First-principles data

As measured, HgLu (Pm-3m) has a volume of 23.46 Å³/atom (diffraction).
Task: estimate the DFT-PBEsol result for CsCl-type HgLu in Pm-3m.
Answer: volume per atom 23.2 A^3/atom

Q: What does r²SCAN+rVV10 give for Co2CaSi2 in I4/mmm?
A: The volume per atom is 14.7 A^3/atom.

Q: What does r²SCAN+rVV10 give for InNa5S2 in P4/nmm?
A: The volume per atom is 23.6 A^3/atom.

As measured, ZnO (P63mc) has a volume of 11.90 Å³/atom (293 K, diffraction).
Q: What does PET-OMAD-S (machine-learned potential) give for ZnO in F-43m?
A: The volume per atom is 11.8 A^3/atom.